DFT results

Crystal, Symmetry, Case, Method, Remark, Result, experimental value
Ga2AsP, "Cm, monoclinic", -, optB88-vdW, -, calculated E_gap 0.62 eV, "Ga2AsP (alloy, F-43m): band gap 2.0 eV (300 K)"
Rh2Sn3S3, "R-3, rhombohedral", -, r²SCAN+rVV10, -, B_0 108 GPa, -
Ge9Si5, "Cm, monoclinic", "neutral Ge vacancy (V_Ge) (site 3 of 9), 42-atom supercell, Si-rich conditions", r2SCAN meta-GGA, -, ΔE_f 3.36 eV, -
InAlSb2, P-4m2, +0.8% biaxial strain in the (001) plane, DD-RSH-CAM, "doubtful: the k-mesh, or the interpolation on it, may be too coarse", calculated minimum direct band gap 1.029 eV, -
amorphous Mo44B40Ti10W6, -, -, r2SCAN meta-GGA, a learned potential made the glass; this method failed its lab check, total thermal conductivity (T = 100 K) 1.93 W/m-K; total thermal conductivity (T = 150 K) 2.75 W/m-K; total thermal conductivity (T = 200 K) 3.51 W/m-K; total thermal conductivity (T = 250 K) 4.26 W/m-K; total thermal conductivity (T = 400 K) 6.53 W/m-K; total thermal conductivity (T = 500 K) 8.09 W/m-K, -
Zr8Ir5RhCo2, "Cm, monoclinic", -, SevenNet-l3i5 (machine-learned potential), -, V/N 18.1 Å³/atom, -
half-Heusler NbRuSb, -, temperature: 600 K, r2SCAN meta-GGA, -, frequency below which phonons contribute 50% of κ_L in 100 nm grains 104 cm-1; frequency below which phonons contribute 90% of κ_L in 100 nm grains 196 cm-1, -
TlAgNpSe3, "Cmcm, orthorhombic", -, r²SCAN+rVV10 shifted to the HSE06 gap, -, index of refraction along a at a wavelength of 589 nm 3.54; refractive index at 589 nm for light polarized along b 3.22; refractive index n_c at 589 nm 3.40, -
Cs2PtBi2, "Cmcm, orthorhombic", -, HSE06 hybrid DFT, doubtful: it includes the strain energy of another functional's geometry, formation energy per atom -0.48 eV/atom, -
NiSnF6·6H2O, "R-3, rhombohedral", -, r²SCAN+U+rVV10, -, per-atom electron population of the occupied Ni(3d) states 8.2; centroid of the occupied Ni 3d PDOS (E_VBM = 0) -1.46 eV; per-atom electron population of the occupied Sn(5s) states 0.5; centroid of the occupied Sn 5s PDOS (E_VBM = 0) -7.36 eV; per-atom electron population of the occupied Sn(5p) states 0.7; centroid of the occupied Sn 5p PDOS (E_VBM = 0) -4.90 eV, -
Zr2WSi2, P4/mbm, +1.6% biaxial strain in the (001) plane, r2SCAN meta-GGA, -, power reflection coefficient at 589 nm 50.86 %; n(589 nm) 3.559; extinction coefficient κ (λ = 589 nm) 2.861; n(193 nm) 2.319; extinction coefficient κ (λ = 193 nm) 2.341, -
Sc2TiO5, Pnma, -, r2SCAN meta-GGA, -, net magnetization 0.00 Bohr magnetons per atom, -
VMoSe3Te, Cm, -, SevenNet-l3i5 (machine-learned potential), doubtful: it includes the strain energy of another functional's geometry, formation energy per atom -0.54 eV/atom, -
BiNb6S8, "P-3, trigonal", -, r2SCAN meta-GGA, -, per-atom electron population of the occupied Bi(6s) states 1.9; DOS-weighted average of E − E_F over occupied Bi 6s states -11.12 eV; per-atom electron population of the occupied Bi(6p) states 2.7; DOS-weighted average of E − E_F over occupied Bi 6p states -2.55 eV; per-atom electron population of the occupied Nb(4d) states 4.2; DOS-weighted average of E − E_F over occupied Nb 4d states -3.13 eV, -
Cs2Ca(CO3)2, R-3m, -, r2SCAN meta-GGA, -, m_e* in the ab plane 0.87 m₀; m_e* along c 2.5 m₀, -
C13H17NO3, Cc, -, r²SCAN+rVV10, -, mean Bader effective charge Q_B of C 0.23 e; mean Bader effective charge Q_B of H 0.11 e; mean Bader effective charge Q_B of O -1.21 e; mean Bader effective charge Q_B of N -1.32 e, -
Fe4Ni, Fmmm, -, r2SCAN meta-GGA, -, elastic shear modulus 54.7 GPa; Young's modulus 149 GPa; ν 0.36; ρ_calc 8.13 g/cc; bulk modulus (K) 180 GPa; Ranganathan–Ostoja-Starzewski anisotropy index 5.5, "Fe0.8Ni0.2 (alloy, ε (hcp), P63/mmc): bulk modulus 171.8 GPa (high-pressure phase, extrapolated to zero pressure, diamond-anvil XRD)"
CaSnIrO6, "P-31c, trigonal", -, HSE06 hybrid DFT, -, calculated E_gap 1.83 eV, -
Tl2GaF5, "Cmcm, orthorhombic", -, r2SCAN meta-GGA, -, density of states effective mass for electrons 0.82 m₀; effective density of states at the conduction band edge at 300 K 1.9e+19 per cm³; energy separation between the two lowest conduction bands 0.44 eV; hole effective mass m_h* 1.5 m₀; m_dh* 2.5 m₀; effective valence band density of states (300 K) 1e+20 per cm³, -
SrCaMgSbAs, "Cmc2_1, orthorhombic", -, r²SCAN+rVV10, -, avg. on-site spring constant k of Sr 55 N/m; avg. on-site spring constant k of Ca 76 N/m; avg. on-site spring constant k of Mg 87 N/m; avg. on-site spring constant k of Sb 94 N/m; avg. on-site spring constant k of As 87 N/m, -
Ag2ZnGeSe4, "I-4, tetragonal", "Mn at the Zn position (Mn_Zn), under the most favorable growth conditions for the defect", r²SCAN with HSE06 band edges, further charges may be stable, defect formation energy of the -1 charge state for E_F at the valence band edge 1.70 eV, -
C12H7Cl3, "Cc, monoclinic", -, r²SCAN+rVV10, -, mean Bader effective charge Q_B of C 0.02 e; mean Bader effective charge Q_B of H 0.07 e; mean Bader effective charge Q_B of Cl -0.24 e, -
CsK2Mn(PO4)2, "C2/m, monoclinic", -, r²SCAN+U, -, m_e* 47.00 m₀, -
TaNb6, "I4/mmm, tetragonal", -, r2SCAN meta-GGA, -, lattice parameter along the a axis 3.303 Å; unit-cell parameter c 23.14 Å; ρ_calc 9.716 g/cc; avg. NN distance r_NN 2.858 Å; minimum first-shell distance around Ta 2.866 Å; maximum first-shell Ta–neighbour separation r_max 2.866 Å, -